Calculated properties

Within r2SCAN+U, As2 Ba1 Cu1 O7 (space group P2₁/c) is found to have a maximum local spin magnetic moment μ_spin within a sphere of 0.73 Bohr magnetons and an energy of the most stable non-altermagnetic spin configuration with respect to the most stable altermagnetic one of -0.4 meV per magnetic atom.

Ba4 Fe2 O10 Pt1 (space group Cmce) was studied in r2SCAN+U, where its elastic tensor component C44 equals 51.4 GPa, its elastic tensor component C55 equals 45.8 GPa and its elastic tensor component C66 equals 28.6 GPa.

Within r2SCAN+rVV10, In2Se3-oct/MoO₃ bilayer (remark: unreliable, as it has next to no gap) is found to have an areal binding energy of 8.41 meV/Å² and a separation between the two sheets of 3.00 Å.

hexagonal Mn₅Si₃ was studied in B3LYP, where its spin moment at the Mn site equals 3.50 Bohr magnetons. Experimentally, it has an ordered moment of 2.3 μB (for Mn, the largest of the sites' moments).